Simulation summary

Q: What does r2SCAN+U give for cubic CsMg4Mn6O15 (Im-3m)?
A: The shear modulus is 82.8 GPa, the Young's modulus is 205 GPa, the Poisson ratio is 0.24, the density is 4.61 g/cm³, the hydrostatic bulk modulus is 130 GPa and the universal anisotropy index is 0.11.

Q: What does DFT (r2SCAN) give for tetragonal VW6Mo (P4/mmm)?
A: The shear modulus is 142 GPa, the Young's modulus is 368 GPa, the Poisson ratio is 0.30, the density is 16.7 g/cm³, the hydrostatic bulk modulus is 300 GPa and the universal anisotropy index is 0.08.

Q: What does DFT (r2SCAN) give for Sc2SnO2 (I4/mmm)?
A: The shear modulus is 32.9 GPa, the Young's modulus is 86.8 GPa, the Poisson ratio is 0.32, the density is 4.68 g/cm³, the hydrostatic bulk modulus is 78.1 GPa and the universal anisotropy index is 4.7.

Task: estimate the DFT (r2SCAN) result for MgRuSn4 (I4/mcm).
Answer: shear modulus 56.8 GPa, Young's modulus 139 GPa, Poisson ratio 0.23, density 7.68 g/cm³, hydrostatic bulk modulus 84.6 GPa and universal anisotropy index 0.08

Q: What does DFT (r2SCAN) give for trigonal ScCu2P2 (P-3m1)?
A: The shear modulus is 50.1 GPa, the Young's modulus is 132 GPa, the Poisson ratio is 0.32, the density is 5.05 g/cm³, the hydrostatic bulk modulus is 119 GPa and the universal anisotropy index is 0.35.

Task: estimate the r2SCAN+U result for calcite-type chromium(III) borate.
Answer: shear modulus 125 GPa and Young's modulus 314 GPa

Task: estimate the DFT (r2SCAN) result for monoclinic GdMoO4F (P21/c).
Answer: shear modulus 36.5 GPa, Young's modulus 95.8 GPa, Poisson ratio 0.31, density 5.52 g/cm³, hydrostatic bulk modulus 85.8 GPa and universal anisotropy index 0.19

Task: estimate the DFT (r2SCAN) result for hexagonal ZrMn6Ge6 (P6/mmm).
Answer: shear modulus 103 GPa, Young's modulus 249 GPa, Poisson ratio 0.21, density 7.74 g/cm³, hydrostatic bulk modulus 144 GPa and universal anisotropy index 0.18

Q: What does DFT-PBEsol give for Fe2AlB2 MAB phase?
A: The shear modulus is 132 GPa and the Young's modulus is 328 GPa.
In experiments on Fe2AlB2 (Cmmm), the shear modulus is 107.7 GPa (298 K, mechanical resonance) and the Young's modulus is 264.5 GPa (298 K, mechanical resonance).

Task: estimate the DFT (r2SCAN) result for Ca2Sn (Pnma).
Answer: shear modulus 19.4 GPa, Young's modulus 48.6 GPa, Poisson ratio 0.25, density 3.45 g/cm³, hydrostatic bulk modulus 30.5 GPa and universal anisotropy index 0.63
When Ca2Sn (Pnma) is measured, the density is 3.47 g/cm³ (single crystal, 273 K).

Q: What does DFT (r2SCAN) give for cubic NbCo4Ni (F-43m)?
A: The shear modulus is 77.9 GPa, the Young's modulus is 207 GPa, the Poisson ratio is 0.33, the density is 8.94 g/cm³, the hydrostatic bulk modulus is 203 GPa and the universal anisotropy index is 0.08.

Task: estimate the DFT (r2SCAN) result for tetragonal ZrPt7Ge2 (I4/mmm).
Answer: shear modulus 73.5 GPa, Young's modulus 198 GPa, Poisson ratio 0.34, density 16.2 g/cm³, hydrostatic bulk modulus 211 GPa and universal anisotropy index 0.34